Simulation summary

| Compound | Symmetry | System | measured | Method | Result |
|---|---|---|---|---|---|
| rhombohedral Mg4RhPd2Ag intermetallic | R-3m | (11-20) in-plane biaxial strain of +1.5% | - | vdW-DF2 | computed band gap Eg 0.00 eV |
| rhombohedral Pt3Ni4 intermetallic | R-3m | (11-20) face, 4.0 Å thin film | - | PBEsol+DMFT | largest screened d-shell local moment in the paramagnetic phase 0.760 μB; max. d-shell μ_inst 1.048 μB |
| triclinic Li4WO5 (lithium tungsten oxide) | P-1 | - | - | DFT (r2SCAN) | E_above_hull 0.0 meV per atom; cohesive energy 5.24 eV/atom; calculated density 5.48 g/cm³; formation energy with SOC -2.388 eV/atom |
| orthorhombic Sr4Zn3In intermetallic | Pmm2 | - | - | DFT (r2SCAN) | computed band gap Eg 0.00 eV |
| CaAl2O4 | P21/m | - | CaAl2O4 (P21/c): volume = 12.73 Å³/atom (diffraction) | DFT (r2SCAN) | volume 10.3 Å3/atom |
| LiUI4 | C2/m | - | - | r²SCAN+rVV10 | shortest Li–I bond length 3.03 Å; shortest U–I bond length 3.08 Å |
| M-YTaO4 | C2/c | at 3 GPa | - | hybrid DFT (HSE06) | lowest q = 0 optical phonon frequency ν_opt (minus sign if imaginary) 121.0 cm⁻¹ |
| triclinic Y8CoAl7W8O48(1-10) | P1 | non-spin-polarized | - | r²SCAN+rVV10 | surface energy σ 1.67 J/m² |